Computed values

| crystal | symmetry | case | functional | volume [Å³ per atom] | experiment |
|---|---|---|---|---|---|
| FeNi$_{12}$Ga$_3$ | #123 | - | r2SCAN | 11.0 | - |
| C$_{16}$H$_{12}$FNO$_5$S | #2 | - | r2SCAN+rVV10 | 10.3 | - |
| rutile cobalt fluoride | - | - | LDA | 10.6 | volume = 11.68 Å³/atom (diffraction) |
| ZrFe$_5$Ge | #63 | - | r2SCAN | 13.3 | - |
| NdP$_3$O$_9$·3H$_2$O | #174 | - | r2SCAN | 10.7 | - |
| In$_2$ZrCl$_6$ | #162 | 3 GPa | rev-vdW-DF2 | 27.1 | - |
| NaLaPdO$_3$ | #12 | - | r2SCAN | 14.2 | - |
| AgSbS$_{16}$F$_6$ | #15 | - | rVV10 | 21.6 | volume = 21.92 Å³/atom (diffraction) |